Simulation summary

compound, symmetry, case, method, remark, theoretical band gap [eV], measured
AgCu2SbTe4, I-42m, -1.5% (110) biaxial strain, HSE, doubtful, 0.33, -
Pd2Pt6Si, Immm, uniaxial [010] strain of -1%, r²SCAN, -, 0.00, -
NbIr, P4/mmm, "+2% uniaxial strain along [001], other dimensions held", HSEsol, -, 0.00, "unstrained NbIr (phase not stated): band gap = 0 eV (a metal, no gap)"
Cu3GeO4, Pc, in the SnCu3O4 lattice, PBEsol+DMFT, -, 0.00, -
Cl7Cs2KSr2, I4/mmm, -, r2SCAN+rVV10, -, 5.37, -
AlMn5Pb2, I4/mmm, -, HSE, doubtful: it relaxed to a cell whose proportions differ from the given one's by over 8%, 0.00, -
MoNbW2, -, "film, in (010) orientation,, roughly 9 angstroms thick, using the ordered phase's crystallographic axes, outermost molybdenum atoms replaced by cobalt", HSE, -, 0.00, -
InLi2S3SeY, Pm, -, evGW0@r2SCAN, -, 2.21, -
ordered MgSn0.75Ge0.25As2, P1, -, r²SCAN, -, 1.08, -
Li3NbO4, I4/mmm, -, r²SCAN, -, 1.62, -
Cs2CeV3F12, R-3m, -, r2SCAN+U, -, 0.00, -
IrRu2Sc, P4/mmm, -, HSEsol, -, 0.00, -
RhTiSbO6, P312, -, HSE, -, 2.73, -
CNNb2Zr2, P3m1, in the Ta2Nb2CN lattice, GGA-PBEsol, -, 0.00, -
AuCl3Tl, C2/m, -, HSE, -, 1.74, -
CuHfPt2, Pmmn, -, r²SCAN, -, 0.00, -
ordered BeGe0.5Si0.5P2, I-4, -, HSE, -, 1.57, -
K3Ni3GeTa3O17, P3m1, -, HSE, -, 2.29, -
A15 AuTi3, -, -, HSE, -, 0.00, "band gap = 0 eV (A15, a metal, no gap)"
Cr4CuS8V, F-43m, -, HSE, -, 1.41, -
NpSbTe, P4/nmm, -, r²SCAN, -, 0.00, -
CuS4SnTl2, I-4, -, HSE, -, 1.13, -
N3WY(001), C2/c, film 11.6 angstroms in thickness, HSE, -, 2.63, -
Be3CdHg3S7, R3m, -, HSE, -, 1.21, -
Cd3HgTe4, R3m, -, rSCAN, -, 0.49, "Cd0.75Hg0.25Te (alloy, F-43m): optical gap = 1.03 eV (film, electrodeposited, annealed at 300 C, optical absorption)"
InSb2Se4Br, C2/m, on the r2SCAN+rVV10 structure, an optimally tuned hybrid with spin-orbit coupling, -, 1.52, band gap = 1.35 eV (UV-vis diffuse reflectance)
In6PoO12, R-3, -, HSE, -, 2.00, -
rocksalt caesium fluoride, Fm-3m, based on the r2SCAN crystal structure, LC-ωPBE, -, 12.67, band gap = 9.9 eV (rocksalt)
HfAg, P21/m, on the lattice of HfPd, HSE, -, 0.00, -
RbPbSbBr6, P312, -, HSE, -, 3.39, -
Cl5Cs2Mn, I4mm, -, HSE, -, 1.98, -
Ga2Pt9Ta, P-3m1, -, r²SCAN, -, 0.00, -